crystal  symmetry  system  functional  remark  result  experimental value
LaAuO3  Pbcm  at 600 K  r2SCAN  -  lattice thermal conductivity κL of an individual 100 nm crystallite along the a axis 1.9 W m⁻¹ K⁻¹; phonon thermal conductivity in the b direction inside one 100 nm grain 2.4 W m⁻¹ K⁻¹; c-axis lattice thermal conductivity of a single 100 nm grain 4.1 W m⁻¹ K⁻¹  -
MoCo  P4/mmm  +2% biaxial strain in (001), no Poisson relaxation  BEEF-vdW  without LO-TO splitting  top zone-centre optical mode 209 1/cm  -
CuAl₂O₄ spinel  -  -  r2SCAN  -  mean atomic volume 9 A^3/atom  volume 9.33 Å³/atom (diffraction)
InBF₄  Pnma  -  HSE06  -  computed Eg 5.4 eV  -
ZnIn₂Te₂Se₂  P1  -  r²SCAN and r²SCAN+rVV10  signs depend on the cell's orientation  linear electro-optic coefficient r22 -0.64 pm/V; linear electro-optic coefficient r53 -0.60 pm/V; linear electro-optic coefficient r23 0.58 pm/V; linear electro-optic coefficient r11 -0.54 pm/V; linear electro-optic coefficient r33 0.54 pm/V; linear electro-optic coefficient r12 0.34 pm/V  -
BaBi₂O₆  P3̄1m  -  r²SCAN with the gap of HSE06, with independent particles  -  film extinction coefficient at 532 nm 0.00; thin-film refractive index (n) at λ = 532 nm 2.06  -
CuAu₂PS₄  P1  -  r2SCAN  -  Froehlich coupling parameter of the electron polaron 0.380; electron polaron binding energy 9.3 meV; e⁻ polaron eff. mass 0.42 m₀; Fröhlich polaron coupling constant for holes 0.408; Eb (hole polaron) 10 meV; polaron-renormalised hole mass 0.52 m₀  -
AgIn₂PSe₂  I4̄m2  T = 300 K  r²SCAN+rVV10  -  median mean free path (MFP) of heat-conducting phonons 8.0 nm; median group velocity of heat-carrying phonons 1.3 km s⁻¹; thermal-conductivity-weighted median phonon lifetime 5.9 ps  -
Ni3GeS4  Pmm2  -  SevenNet-l3i5 (machine-learned potential)  -  min. optical phonon freq. at Γ (imag. as negative) 55.68 1/cm  -
dhcp Pd  P6₃/mmc  +1.6% [112̄0] uniaxial strain, lateral dimensions fixed  MEAM (force field)  -  min. optical phonon freq. at Γ (imag. as negative) 60.75 1/cm  -
Ni₂MnRe₂TeO₁₄  P3̄1c  -  r²SCAN+U+rVV10  -  mean atomic volume 13 A^3/atom  -
ordered Mg₀.₇₅Hg₀.₂₅O  Cmmm  -  PBEsol  -  CBM effective mass 0.22 m₀  -